crystal	space group	case	method	remark	result	measured
ZnMnLa6N2	I4/mmm, #139	-1.2% biaxial strain in the (110) plane	vdW-DF2	-	net magnetic moment 0.33 μB/atom	-
KSiSe3	P-1, #2	-	r2SCAN+rVV10	-	electrons per atom (filled shells, K 3p) 6.0; band centre from the valence band top (filled shells, K 3p) -13.39 eV; electrons per atom (filled shells, Si 3p) 2.3; electrons per atom (filled shells, Se 4p) 4.5; band centre from the valence band top (filled shells, Se 4p) -2.29 eV	-
TiTaSnS6	Cm	-	rVV10	-	formation energy -1.01 eV/atom	-
Ca2O2F2	C2/m, #12	(001) surface, terminated by F over Ca, from the bulk band edges	hybrid DFT (HSE06)	-	surface ionization energy 6.41 eV	-
BiBa3N	P63/mmc, #194	(10-11) surface, terminated by a half-occupied layer of N over 2 Ba, from the bulk band edges	r2SCAN+rVV10	-	surface electron affinity 1.38 eV	-
AlSb (100) [F-43m]/In4Se3 (010) [Pnnm] heterojunction	-	-	r2SCAN+rVV10 with HSE06 band edges	-	valence offset (film less substrate) -0.04 eV; conduction offset (film less substrate) 0.89 eV	-
Mo4K5O14F	C2/c, #15	-	DFT (r2SCAN)	-	formation energy -2.31 eV/atom	-
Al2BaO4	P21/m, #11	-	mBJ	doubtful	mean electron effective mass 2.06 m_e	-
F-43m ZnS(111)A on P63/m Si3N4(0001)	-	-	r2SCAN+rVV10	-	work of separation 1.85 J/m²; shortest distance across 1.92 Å; interface dipole -1.71 eV	-
ZnO	-	+3% shear strain between [0001] and [11-20]	DFT (PBEsol)	-	lowest optical phonon at the zone centre (negative if imaginary) 93.36 cm⁻¹; mean lattice thermal conductivity at 300 K 46.54 W/(m K); lattice thermal conductivity across the c axis at 300 K 44.49 W/(m K); lattice thermal conductivity along the c axis at 300 K 50.63 W/(m K); mean lattice thermal conductivity at 300 K with a single isotope of each element 51.71 W/(m K)	unstrained ZnO (P63mc): thermal conductivity 54 W/(m K) (single crystal, along c, 300 K); unstrained ZnO (wurtzite, P63mc): thermal conductivity 0.54 W/(cm K) (approximate value), thermal conductivity 60 W/(m K) (in the basal plane)
LaBa5S6	C2/m, #12	-	r2SCAN+rVV10	metallic, and in good metals electrons carry most of the heat	bulk over shear modulus 1.78; longitudinal sound speed 4.47 km/s; transverse sound speed 2.54 km/s; mean sound speed 2.82 km/s; Debye temperature 267 K; minimum lattice thermal conductivity 0.54 W/(m K)	-
YScO3	P63cm	interstitial Sc	DD-RSH-CAM	further charges may be stable	transition level above valence band (+3/+2) 4.76 eV; transition level below conduction band (+3/+2) 1.69 eV	-
Fm-3m Rh(110) on Cmc21 ZrGeTe4(010)	-	-	r2SCAN+rVV10 with HSE06 band edges	this method failed a lab check: a barrier's change between two metals on one substrate	electron barrier 0.23 eV; hole barrier 0.41 eV	-
Al6Nb	R-3, #148	-	DFT (r2SCAN)	-	volume 16.2 Å³/atom	-
SnCdAsP	I212121, #24	interstitial H (H_{i}), in the growth that favours it most	r2SCAN+rVV10 with HSE06 band edges	-	formation energy with Fermi level in mid gap 1.07 eV	-
CdTe	-	vacancy–As complex (VCd–AsTe)	hybrid DFT (HSE06)	the host may rearrange around As_Te–v_Cd(0); As_Te–v_Cd can rearrange into a lower defect	binding energy (positive if they attract) (between neutral defects) 0.83 eV	-
chalcopyrite ZnGeP2	I-42d	-	DFT (r2SCAN)	-	bulk modulus 84 GPa	bulk modulus 79 GPa (energy-dispersive x-ray diffraction in a diamond anvil cell)
Pt5Pd2Zr	I4/mmm, #139	-	PBEsol with spin–orbit coupling	-	plasma energy 3.1 eV; root mean square Fermi speed 0.23 ×10⁶ m/s; states of both spins at Fermi level 1.06 per eV per atom; electron phonon coupling lambda 0.30; transport electron phonon coupling 0.30; phonon energy below which half of the transport coupling lies 14 meV	-
Zn2La2O5	Pnma, #62	Al-for-Zn substitution (AlZn), site 4a at 0 0 0, in the growth that favours it most	r2SCAN with HSE06 band edges	further charges may be stable	formation energy with Fermi level at valence band top (charge +1) -1.55 eV; formation energy with Fermi level at valence band top (charge -1) 4.36 eV	-
delta-SnAu	-	-	vdW-DF3-opt1	-	lowest optical phonon at the zone centre (negative if imaginary) 52.70 cm⁻¹	-
NbNiGe2	P4/nmm, #129	spins alternating (110) planes	DFT (PBEsol)	-	density 8.463 g/cm³; mean distance to the nearest neighbour 2.506 Å	-
Cu3Sn4O12	Im-3	-	DFT (r2SCAN)	-	states at the Fermi level 0.60 per eV per atom	-
Cu2HgSiTe4 (001) [I-42m] deposited on Ge (100) [Fd-3m]	-	-	r2SCAN+rVV10	-	work of separation 0.85 J/m²; shortest distance across 2.34 Å; interface dipole -0.28 eV	-
Sn3Nb2Hf3	P63/mcm, #193	-	DFT (r2SCAN)	-	computed band gap with spin-orbit coupling 0.00 eV	-
PaPb2Rb3S6	C2/m, #12	-	r2SCAN+rVV10	-	electrons per atom (filled shells, Rb 4p) 6.0; band centre from the valence band top (filled shells, Rb 4p) -10.47 eV; electrons per atom (filled shells, Pb 6s) 1.9; band centre from the valence band top (filled shells, Pb 6s) -6.33 eV; electrons per atom (filled shells, Pb 6p) 1.5; electrons per atom (filled shells, Pa 6d) 2.7	-
Ni2Sr2GeN	Immm, #71	-	DFT (r2SCAN)	-	resistivity times mean free path along worst axis 94.6 ×10⁻¹⁶ Ω m²; spin polarisation of current 21 %	-
NaHoS2 (0001) [R-3m] deposited on GaAs (111)A [F-43m], coincidence cell 3	-	-	r2SCAN+rVV10	-	work of separation 0.697 J/m²; shortest distance across 2.66 Å; interface dipole -2.82 eV	-
Ga2V6P	P-62m, #189	-	DFT (r2SCAN)	-	states at the Fermi level 0.57 per eV per atom	-
CoAl (110) on a Ti-terminated 211 MAX-type Ti2SnC (0001) substrate	-	-	r2SCAN+rVV10	-	work of separation 4.61 J/m²; work of adhesion (at most twice the metal's surface energy) 4.61 J/m²; contact angle 43 degrees; spacing 2.27 Å	-
ordered W0.5Mo0.5Se2	P-6m2, #187	Mo self-interstitial (Mo_{i})	r2SCAN+rVV10 with HSE06 band edges	further charges may be stable	unpaired electrons (charge +3) 3; unpaired electrons (charge +1) 1; unpaired electrons (charge 0) 0.00	-
SnZnP2	P-4m2, #115	at 300 K	DFT (r2SCAN)	-	lattice thermal conductivity within one 100 nm grain (a) 15 W/(m K); lattice thermal conductivity within one 100 nm grain (b) 15 W/(m K); lattice thermal conductivity within one 100 nm grain (c) 12 W/(m K)	-
P-62m TaN(11-20) on P42/mnm TiO2(100)	-	-	r2SCAN+rVV10	-	shortest distance across 1.99 Å	-